DFT results

Formula, Space group, Case, Theory, Remark, Result, experimental value
orthorhombic PtCd₂O₄, Pbam, -, DFT-HSE06, -, ΔH_f -0.88 eV per atom, -
rhombohedral ordered In₀.₂₅Ga₀.₅Al₀.₂₅Sb, R3m, "(11-20) facet, film 11.0 angstroms in thickness", DFT-HSE06, -, surface ionization potential (IP) 4.96 eV, -
rhombohedral SrAl₂O₇B₂, R-3c, -, r2SCAN+rVV10, -, lowest optical phonon frequency at Γ 13 cm^-1; wavenumber of the highest vibrational mode at the Brillouin zone center with TO–LO splitting 1410 cm^-1, -
HfSTe, P3m1, "sheet, 3 layers", PBE+D3(BJ), -, energy of cleavage 0.45 J m⁻², -
monoclinic MoO₃H₂, Cc, -, r2SCAN+D4, -, ΔH_f -1.42 eV per atom, "H2.00MoO3 (alloy): formation enthalpy = -1.405 eV/atom (298 K, calorimetry)"
cubic BiAgCs₂Cl₆, -, -, DFT-PBEsol, -, calculated min. direct gap 2.666 eV, -
CuCoF6, C2/m, -, r2SCAN+U, -, ρ_calc 4.04 g/cc; decomposition energy ΔE_d (compound minus competing phases) 12 meV/atom, -
trigonal ordered W₀.₅Mo₀.₅N, P3m1, -, DFT-r2SCAN, -, ΔH_f -0.17 eV per atom, -
tetragonal TaSr₂TlO₆, I4/m, -, r2SCANh, -, calculated bandgap 3.73 eV, -
3R-WS₂, -, "freestanding sheet, number of layers: 2", PET-MAD-S 1.6+D3(BJ) (machine-learned potential), -, energy of cleavage 0.55 J m⁻², -
orthorhombic BeCsH₃, Immm, -, r2SCAN+rVV10, -, V/N 18.7 Å^3/atom, -
zinc-blende BN, -, +2% equibiaxial strain in (001), DFT (LDA), -, calculated bandgap 3.81 eV, "unstrained BN (zincblende, F-43m): band gap = 6.4 eV (300 K, indirect)"
monoclinic ordered W₀.₅Mo₀.₅S₁.₂₅Se₀.₇₅, Cm, "freestanding sheet, number of layers: 2", PBE+D3(BJ), -, energy of cleavage 0.57 J m⁻², -
NiAs-type CuSn, P6₃/mmc, -, PET-MAD-S 1.6 (machine-learned potential), -, V/N 18.8 Å^3/atom, volume = 19.33 Å³/atom (diffraction)
monoclinic AuTlI₄, C2/c, -, r2SCAN+rVV10, -, ρ_calc 6.60 g/cc; decomposition energy ΔE_d (compound minus competing phases) 18 meV/atom; cohesive energy 2.27 eV per atom, -
orthorhombic TiBa₃O₅, Amm2, -, DFT-r2SCAN, -, magnetic moment 0.00 Bohr magnetons per atom, -
trigonal Al₂Ga₃ScN₆, P3m1, -, DFT-PBE, -, ΔH_f -0.93 eV per atom, -
hcp Zn, -, -, rev-vdW-DF2, doubtful: it relaxed to a cell whose proportions differ from the given one's by over 8%, V/N 15.3 Å^3/atom, volume = 15.21 Å³/atom (diffraction)
Mn2FeO6, P2, -, DFT-HSE06, -, bandgap calculated with the HSE06 hybrid functional 1.56 eV, -
hexagonal HfF₃, P6₃/mcm, -, r2SCAN+rVV10, -, calculated bandgap 0.00 eV, -
hexagonal SnPd₃Po, P-6m2, -, DFT-r2SCAN, -, ρ_calc 10.69 g/cc; decomposition energy ΔE_d (compound minus competing phases) 115 meV/atom; cohesive energy 3.86 eV per atom; density of states at the Fermi level 0.48 per eV per atom, -
hexagonal AlBNAs, P-6m2, -, PET-OMAD-S+D3(BJ) (machine-learned potential), -, Voigt–Reuss–Hill shear modulus 37.65 GPa; Young's modulus E in the Hill approximation 98.34 GPa; elastic constant C11 394.2 GPa; elastic constant C12 165.7 GPa; elastic constant C13 8.54 GPa; elastic constant C33 39.65 GPa, -
half-Heusler SnCoV, F-43m, -, PET-OMat-S (machine-learned potential), -, lowest optical phonon frequency at Γ (imaginary shown as negative) 212.0 cm^-1, -
trigonal TlNa₂Ge₃Cl₉, P3c1, -, DFT-r2SCAN, -, ρ_calc 3.05 g/cc; decomposition energy ΔE_d (compound minus competing phases) 32 meV/atom; cohesive energy 3.08 eV per atom, -
alpha-Ti, -, -, GFN1-xTB (tight binding), -, V/N 18.2 Å^3/atom, volume = 17.66 Å³/atom (diffraction)
LiBPbO4, I-4, on the lattice of LiBGeO4, HSE06@PBE, -, calculated bandgap 3.22 eV, -
trigonal NbTaCN, P3m1, uniaxial strain ∥ [1-100]: +1%, PET-OMAD-S (machine-learned potential), -, E_strain 1.432 meV/atom; applied uniaxial stress (σ > 0 for tension) 4.049 GPa, -
tetragonal ZrRb₂Br₂Cl₄, I4/m, -, derived from perturbation theory for the dielectric response (r2SCAN), -, maximum principal refractive index n_max 1.78; largest principal component of the Born dynamical charge on zirconium 4.55 e, -
zinc-blende CdTe, F-43m, +0.75% biaxial strain in the (111) plane, PET-OMat-S+D3(BJ) (machine-learned potential), -, average κ_L at 300 K 5.503 W/mK; κ_lat ⊥ c at 300 K 5.566 W/mK; c-axis κ_lat at 300 K 5.378 W/mK; average κ_L at 300 K (isotopically pure) 5.628 W/mK, "unstrained CdTe (F-43m): thermal conductivity = 7.5 W/(m K) (300 K), thermal conductivity = 6.2 W/(m K); unstrained CdTe (zincblende, F-43m): thermal conductivity = 6 W/(m K)"
TaWCo6, P4/mmm, -, SevenNet-0 (machine-learned potential), -, lowest optical phonon frequency at Γ (imaginary shown as negative) 83.41 cm^-1, -
tetragonal Mn₂KNS, I4mm, -, r2SCAN+rVV10, -, maximal altermagnetic spin-splitting energy 1.71 eV; average altermagnetic spin splitting 0.586 eV; energy of the lowest non-altermagnetic order relative to the lowest altermagnetic order 2.9 meV per magnetic atom, -
monoclinic CaLi₂Si₃, P2/c, -, DFT-r2SCAN, -, flat-surface solar absorptance 53 %; plasmonic quality factor −ε_1/ε_2 at 250 nm 0.55; reflectivity at 250 nm 55 %; luminous transmittance in daylight (10 nm film) 25 %, -